compound & symmetry & system & measured & method & remark & theoretical energy gap [eV] \\
\hline
ScGaAl2N4 & Pmm2 & +1.5% biaxial strain in the (001) plane & - & WC & - & 2.54 \\
MgFeSi4O10 & P4/ncc, no. 130 & - & - & r²SCAN+U & - & 3.73 \\
Ti-Ni-Pt compound TiNi5Pt6 & Cmmm, no. 65 & - & - & DFT-r2SCAN & - & 0.00 \\
La2CoN3 & Immm & - & - & DFT-HSE06 & - & 0.00 \\
erbium chloride (ErCl3) & C2/m, no. 12 & - & - & DFT-HSE06 & 4f levels left out & 6.06 \\
BeZnSi2Sb4 & I-4 & - & - & SCAN0 & - & 1.77 \\
MgVAlO4 & I41/amd, no. 141 & chemically disordered alloy & - & DFT-HSE06 & - & 2.89 \\
Sr3CuZn3 & C2/m & - & - & DFT-r2SCAN & - & 0.00 \\
Ni-Cu-Ti compound Ni2CuTi5 & Imm2, no. 44 & - & - & DFT-HSE06 & - & 0.00 \\
NaSnP & P3m1 & - & NaSnP (P63mc): optical gap 0.95 eV (from a Tauc plot for an indirect gap, at an unstated temperature, by diffuse reflectance) & DFT-PBEsol & - & 0.63 \\
HgTl2PbCl4 & C2/m & -1% biaxial strain in the (100) plane & - & DFT-HSE06 & - & 2.42 \\
Cu2ZnSiTe4 & P1, no. 1 & - & Cu2ZnSiTe4 (stannite, I-42m): band gap 1.47 eV (300 K, direct) & sX-LDA & - & 0.81 \\
Y-Co-Ga compound Y9Co8Ga7 & Pm, no. 6 & - & - & DFT-r2SCAN & - & 0.00 \\
Li2MnN2 & P-3m1 & - & - & DFT-HSE06 & - & 2.08 \\
ordered KI0.25Cl0.25Br0.5 & I-4, no. 82 & - & - & HSEsol & - & 4.95 \\
Rb2CrI2Cl2 & Cmce & - & - & DFT-HSE06 & - & 2.89 \\
NaIn2PuBr6 & R3 & - & - & r²SCAN+U & - & 1.90 \\
beryllium zinc telluride (BeZn3Te4) & I-42m, no. 121 & +1% biaxial strain in the (001) plane & - & OFR2 & - & 2.00 \\
Nb-Ir-Al compound NbIr4Al5 & P4/mmm, no. 123 & (110) facet, 4.2 Å film & - & DFT-r2SCAN & - & 0.00 \\
rock-salt SrO & Fm-3m & - & band gap 5.7 eV & DD-r²SCANH with spin-orbit coupling & - & 6.11 \\
Ta-Co-Ni compound TaCo2Ni & R-3m, no. 166 & (0001) facet, 18.5 Å film & - & DFT-HSE06 & - & 0.00 \\
TaPt2S5Te & Cm, no. 8 & - & - & rVV10 & - & 0.00 \\
TaNbCrRu & P4mm & - & - & BEEF-vdW & - & 0.00 \\
lanthanum yttrium scandium oxide (La2YScO6) & P-6m2, no. 187 & -3% uniaxial strain along [0001] & - & B3PW91 & - & 3.41 \\